Calculated properties

Calculations on Al4Mo5N12Re [Amm2, No. 38] with a learned potential, on a structure that the potential relaxed and DFT didn't yield a volume by a learned potential, on a structure that it relaxed and DFT didn't of 9.55 Å³ per atom, a formation energy by a learned potential, on a structure that it relaxed and DFT didn't of -0.769 eV per atom and an energy above rivals by a learned potential, on a structure that it relaxed and DFT didn't of 54 meV per atom. With r2SCAN+rVV10, we obtain for the Ag2HfTe3 (20-1) surface [C2/m, No. 12] (outermost layer Te, subsurface Te and HfTe) an outer atoms move out from slab middle (Te) of -0.04 Å. Calculations on O8RhSrV2 [P-3m1, No. 164] with r²SCAN yield a permittivity at 633 nm (ε1) of 4.6 and a permittivity at 633 nm (ε2) of 0.89. With r²SCAN, we obtain for Au2MgSrZn2 [P-3m1, No. 164] an elastic constant (C11) of 130 GPa, an elastic constant (C12) of 66.9 GPa, an elastic constant (C13) of 36.8 GPa, an elastic constant (C33) of 80.9 GPa, an elastic constant (C44) of 19.6 GPa and an elastic constant (C14) of 0.4 GPa. With r2SCAN with HSE06 band edges, we obtain for V_Ag in ordered AgIn0.5Ga0.5O2 [P-3m1, No. 164] (reservoirs: phases into which the host would decompose) a formation energy with Fermi level in mid gap of 1.52 eV. With r²SCAN, we obtain for N3OY4 [Pm-3m, No. 221] a states at the Fermi level per eV per atom of its element (Y 4d) of 0.26, a states at the Fermi level per eV per atom of its element (O 2p) of 0.027 and a states at the Fermi level per eV per atom of its element (N 2p) of 0.049. Calculations on AgAu2F8 [P-1] with r2SCAN+rVV10 yield a shear modulus of 9.8 GPa, a Young's modulus of 26.9 GPa, a Poisson ratio of 0.38, a density of 6.92 g/cm³, a hydrostatic bulk modulus of 34.4 GPa and a universal anisotropy index of 6.3. With r²SCAN, we obtain for SnTi6Zn [P-6m2, No. 187] a calculated band gap with spin-orbit coupling of 0.00 eV. With r²SCAN, we obtain for the olivine-type GeNaO4Sm (010) surface (remark: 4f levels left out) a surface ionization energy of 5.8 eV. With r²SCAN, we obtain for Ba2PdSr3 [Immm, No. 71] a shear modulus of 8.2 GPa, a Young's modulus of 20.3 GPa, a Poisson ratio of 0.24, a density of 3.49 g/cm³, a hydrostatic bulk modulus of 12.8 GPa and a universal anisotropy index of 0.48. Measurements on OPb (P4/nmm) find a volume of 19.64 Å³/atom (2 K, diffraction). Calculations on alpha-OPb [P4/nmm, No. 129] with LDA yield a volume of 19 Å³ per atom. With r2SCAN+SOC, we obtain for holes in CaF10Te2 [C2/c, No. 15] (remark: The holes are so heavy that they may hop rather than move in bands, which the calculation assumes) a Seebeck coefficient at 600 K (doping 1e+18 per cm³) of 801 μV/K, a Seebeck coefficient at 600 K (doping 1e+19 per cm³) of 602 μV/K, a Seebeck coefficient at 600 K (doping 1e+20 per cm³) of 405 μV/K and a Seebeck coefficient at 600 K (doping 1e+21 per cm³) of 216 μV/K.